At the PET-OMAD-S+D3(BJ) (machine-learned potential) level, BaMg2Sb2 (P-3m1) shows a mean lattice thermal conductivity at 300 K of 6.602 W/(m K), a lattice thermal conductivity across the c axis at 300 K of 6.388 W/(m K), a lattice thermal conductivity along the c axis at 300 K of 7.029 W/(m K) and a mean lattice thermal conductivity at 300 K with a single isotope of each element of 6.714 W/(m K).
According to DD-r²SCANH with spin-orbit coupling, NaO3PbRb (C2/c) has an excess of the least direct gap over the band gap by DD-r2SCANH of 0.00 eV.
According to r²SCAN, Cu2CdO2 (P41212) has a formation energy of -0.8 eV per atom.
At the PBE+D3 level, AlGaF6 (R-3) (+0.75% biaxial strain in the (0001) plane) shows a volume of 11 Å³ per atom.
According to r²SCAN, CsF6Pd (R-3) has a formation energy of -1.8 eV per atom.
According to r²SCAN+rVV10, INbTe (R3m) has a volume of 29 Å³ per atom.
When FeNa4O3 (Cc) is measured, the density is 2.75 g/cm³ (single crystal). According to r²SCAN, FeNa4O3 (Cc) has a density of 2.78 g/cm³, an energy above competing phases of -1 meV/atom and a cohesive energy of 3.67 eV/atom.
According to r²SCAN, FeO6OsSr2 (I4/m) has a density of 7.07 g/cm³, an energy above competing phases of -69 meV/atom and a cohesive energy of 5.58 eV/atom.
At the B3LYP level, SnSi4C5 (P3m1) (+1.5% biaxial strain in the (11-20) plane, other dimensions held) shows a computed band gap of 2.1 eV.
According to HSE, As4Mg5Sr (P2/m) has a computed band gap of 1.8 eV.
At the GGA-PBE level, AlLuPd2 (Fm-3m) shows a density of 9.81 g/cm³, an energy above competing phases of 46 meV/atom, a cohesive energy of 4.64 eV/atom and a states at Fermi level of 0.47 per eV per atom.
According to a learned potential, quasi-harmonic to first order, on a structure that the potential relaxed and DFT didn't, MgFeB2 (Pnma) has a mean linear thermal expansion at 300 K by a learned potential of 10.2 10⁻⁶/K, a mean linear thermal expansion from 300 to 1000 K by a learned potential of 12.3 10⁻⁶/K, a mean Grüneisen parameter at 300 K by a learned potential of 1.57, a thermal pressure coefficient at 300 K by a learned potential of 4.88 MPa/K, a thermal expansion along a at 300 K by a learned potential of 9.6 10⁻⁶/K and a thermal expansion along b at 300 K by a learned potential of 13.3 10⁻⁶/K.
According to HSE, GeLiY (Pnma) (spin polarization neglected) has a volume of 20 Å³ per atom.
According to r²SCAN, LuNbO4 (P4/nbm) has a density of 7.86 g/cm³, an energy above competing phases of 12 meV/atom and a cohesive energy of 7.10 eV/atom.
At the r²SCAN level, L12 scandium trialuminide shows a phonon-limited resistivity at 300 K of 6 μΩ cm.
According to HSE, CrO6SmTe (P-31c) has a density of 6.20 g/cm³ and an energy above competing phases of -25 meV/atom.
Experimentally, SnO2 (rutile, P42/mnm) has a surface ionisation energy of 8.5 eV. According to vdW-DF-cx, the (001) surface of rutile SnO2 (P42/mnm) (4.8 Å film) has a surface ionization energy of 6.3 eV.
At the r²SCAN level, CrKTe2 (R-3m) shows a density of 4.85 g/cm³, an energy above competing phases of -38 meV/atom and a cohesive energy of 3.03 eV/atom.
At the r²SCAN level, dirhenium pentoxide (I4/mmm) (spin polarization neglected) shows a formation energy of -1.4 eV per atom.
At the r²SCAN level, CaCdGe2O6 (R3) shows a formation energy of -2.0 eV per atom.
At the PBEsol, at 300 K with vibrations level, La3Y (Pm-3m) shows a volume at 300 K with vibrations by PBEsol of 33.57 Å³ per atom.
At the r²SCAN, of the electrons alone, at long wavelengths level, Bi2O6PdZn (C2/c) shows a refractive index of 2.911 and a birefringence of 0.200.
At the r²SCAN+U level, O4TcTi (P2_1/c) shows a largest atomic moment of 1.29 μB, a magnetisation of 0.00 T and a lead of parallel spins over the best other order of -156 meV per magnetic atom.
According to HSE, CuCoF6 (P312) has a formation energy of -1.8 eV per atom.